{"formula": "AgZn₃F₈", "sg": "Cm, no. 8", "xc": "r²SCAN", "Curie–Weiss temperature [K]": 3.7}
{"formula": "HfTiO₄", "sg": "I4̄m2, no. 119", "xc": "HSE06", "optical dielectric constant": 4.48, "RI": 2.12, "n_max − n_min": 0.091, "reflectance in the transparent region below the gap": 0.128, "electronic contribution to the polarizability [Å³ per formula unit]": 9.77, "expt.": "HfTiO4 (orthorhombic, Pbcn): refractive index = 2.08 (film, at 550 nm, as deposited, XPS Hf:Ti 0.48:0.52)"}
{"formula": "TaNb₂Mo₃", "sg": "P4/mmm, no. 123", "case": "(1 0 0) face, top layer a half layer of Mo, then TaNb₂", "xc": "r²SCAN", "perpendicular relaxation of the outermost molybdenum atoms away from the slab's central plane [angstrom]": -0.14}
{"formula": "Y2ScAgC", "sg": "P4/mmm", "xc": "r²SCAN", "400–700 nm absorption cross section per volume of a sphere in water in the small-particle limit [μm²/μm³]": 18, "700–1350 nm absorption cross section per volume of a sphere in water in the small-particle limit [μm²/μm³]": 7.9}
{"formula": "orthorhombic antiperovskite Sr₃SiO", "case": "substitutional B impurity at the Si site (BSi)", "xc": "HSE06", "charge-state transition level (+1/0) referenced to the VBM [eV]": 0.03, "donor ionization energy (+1/0) [eV]": 0.68, "acceptor ionization energy (0/-1) [eV]": 0.33, "charge-state transition level (0/-1) under the CBM [eV]": 0.37}
{"formula": "NiSb₂F₈·6H₂O", "sg": "P2₁/c, no. 14", "xc": "HSE06", "largest sphere-integrated Ni moment magnitude [Bohr magnetons]": 1.75}
{"formula": "SrCo2Si2", "sg": "Fddd", "xc": "r²SCAN", "Co 3d orbital occupancy per atom": 8.1, "Co 3d-band center vs. E_F (occupied states) [eV]": -2.04, "Si 3p orbital occupancy per atom": 3.1, "Si 3p-band center vs. E_F (occupied states) [eV]": -3.27}
{"formula": "HgMg₃Se₃Te", "sg": "P3m1, no. 156", "case": "(112̄0)-plane biaxial strain: -2.4%", "xc": "PBEsol", "volume [Å³ per atom]": 27.7}
{"formula": "Y₂Pd₂B₂CN", "sg": "P4mm, no. 99", "xc": "r²SCAN", "shortest B–N bond length [angstrom]": 1.41, "shortest B–C bond length [angstrom]": 1.47, "shortest Pd–B bond length [angstrom]": 2.25, "shortest Y–C bond length [angstrom]": 2.34, "shortest Y–N bond length [angstrom]": 2.34}
{"formula": "CuAlTeS", "sg": "Cc, no. 9", "xc": "r2SCAN+rVV10", "crystallographic density D_x [g/cm3]": 4.68, "decomposition energy (negative if stable) [meV/atom]": 43, "cohesive energy per atom [eV per atom]": 4.01}
{"formula": "delafossite GaCuO2", "sg": "R-3m", "xc": "r²SCAN", "volume [Å³ per atom]": 10.9, "expt.": "volume = 11.32 Å³/atom (diffraction)"}
{"formula": "anhydrite (CaSO₄)", "sg": "Cmcm, no. 63", "case": "under uniaxial strain of -0.8% in the [100] direction", "xc": "PBEsol", "lowest zone-centre optic mode frequency (negative when imaginary) [cm⁻¹]": 60.79, "lattice thermal conductivity at 300 K, averaged over x, y and z [W/mK]": 5.074, "average κ_L at 300 K (isotopically pure) [W/mK]": 5.114, "expt.": "CaSO4 (anhydrite, Cmcm): thermal conductivity = 4.76 W/(m K) (polycrystal, 298 K, mineral aggregate, average over orientations)"}
{"formula": "bixbyite In₂O₃", "sg": "Ia3̄, no. 206", "xc": "RPBE", "static relative permittivity": 12.6}
{"formula": "CaAu₂GeS₄", "sg": "I222, no. 23", "xc": "HSE06", "computed E_g [eV]": 2.03}
{"formula": "MnPt₇Ge₂Bi₂", "sg": "I4/mmm, no. 139", "xc": "r²SCAN", "computed energy gap including spin-orbit interaction [eV]": 0.00}
{"formula": "C₈H₁₂CuN₄O₆V₂", "sg": "P2₁/c, no. 14", "xc": "r2SCAN+rVV10", "ΔE_hull [meV/atom]": 177, "cohesive energy per atom [eV per atom]": 4.89, "crystallographic density D_x [g/cm3]": 2.19}
{"formula": "amorphous Bi68Nb20Ti12 oxide", "xc": "r2SCAN+rVV10", "remark": "a learned potential made the glass", "mass density ρ_m [g/cm3]": 7.34}
{"formula": "Na₃Tl₂AcO₆", "sg": "C2/m, no. 12", "xc": "r²SCAN", "r2SCAN gap without SOC [eV]": 0.93}
{"formula": "ScNiAl3", "sg": "Pnma", "xc": "r²SCAN", "formation enthalpy [eV per atom]": -0.58}
{"formula": "Sr₄Ga₃Sn", "sg": "Pmm2, no. 25", "xc": "r²SCAN", "mean Bader effective charge Q_B of Sr [e]": 1.31, "mean Bader effective charge Q_B of Ga [e]": -1.25, "mean Bader effective charge Q_B of Sn [e]": -1.51}
{"formula": "HfV₂O₆", "sg": "Pbcn, no. 60", "xc": "r2SCAN+U", "total magnetic moment per atom [μ_B/atom]": 0.22}
{"formula": "monoclinic RuP₄", "xc": "HSE06 + spin-orbit coupling", "S_undoped(900 K) with DOS scattering [μV/K]": 379}
{"formula": "BaMn(SeO₄)₂", "sg": "R3̄, no. 148", "case": "calculated at 600 K", "xc": "r2SCAN+U", "frequency ω at which the normalized cumulative κ_L reaches 50% [cm⁻¹]": 48, "frequency ω at which the normalized cumulative κ_L reaches 90% [cm⁻¹]": 162}
{"formula": "Fe₃Ni₄Rh", "sg": "Pmma, no. 51", "xc": "r²SCAN", "Rh magnetic moment [Bohr magnetons]": 0.79}
{"formula": "Ti₂VTe₄", "sg": "Cm, no. 8", "xc": "r2SCAN shifted to the HSE06 gap", "computed absorption onset relative to the band gap [eV]": 0.21, "direct absorption edge (α = 10 μm⁻¹) [eV]": 0.77, "coefficient of direct absorption for 589 nm light [per μm]": 36, "ideal solar cell efficiency for a 0.5 μm thick absorber with direct absorption only [%]": 11.1}
{"formula": "Y2S3", "sg": "C2/m", "xc": "r2SCAN+rVV10 shifted to the HSE06 gap", "computed absorption onset relative to the band gap [eV]": 0.77, "direct absorption edge (α = 10 μm⁻¹) [eV]": 3.47, "coefficient of direct absorption for 589 nm light [per μm]": 0.00, "ideal solar cell efficiency for a 0.5 μm thick absorber with direct absorption only [%]": 2.0}
{"formula": "fluorite CaF₂", "xc": "r²SCAN", "shortest Ca–F bond length [angstrom]": 2.36}
{"formula": "Ti2RuCu", "sg": "P4/mmm", "xc": "r²SCAN", "volume [Å³ per atom]": 14.3}
{"formula": "CsTl₂SbCl₆", "sg": "R3, no. 146", "xc": "r2SCAN+rVV10", "shortest Sb–Cl bond length [angstrom]": 2.56, "shortest Tl–Cl bond length [angstrom]": 3.15, "shortest Cs–Cl bond length [angstrom]": 3.30}
{"formula": "Ca4AsP2", "sg": "I-42d", "xc": "r²SCAN", "imaginary part of the interband dielectric function at 0.5 eV": 43, "imaginary part of the interband dielectric function at 0.75 eV": 9.3, "imaginary part of the interband dielectric function at 1 eV": 5.8, "imaginary part of the interband dielectric function at 1.25 eV": 4.5, "imaginary part of the interband dielectric function at 1.5 eV": 1.4, "imaginary part of the interband dielectric function at 2 eV": 0.26}
{"formula": "Sr₂N", "sg": "R3̄m, no. 166", "xc": "rev-vdW-DF2", "electronic density of states near the Fermi level (within about 0.2 eV) [states/eV per atom]": 0.332, "⟨v_F⟩ [10⁵ m/s]": 4.619}
{"formula": "La2CuIrO6", "sg": "C2/m", "xc": "r2SCAN+U", "La 5d orbital occupancy per atom": 1.1, "centre of gravity of the occupied La 5d states with respect to the top of the valence band [eV]": -3.98, "La 4f orbital occupancy per atom": 0.2, "centre of gravity of the occupied La 4f states with respect to the top of the valence band [eV]": -3.01, "Cu 3d orbital occupancy per atom": 9.2, "centre of gravity of the occupied Cu 3d states with respect to the top of the valence band [eV]": -4.00}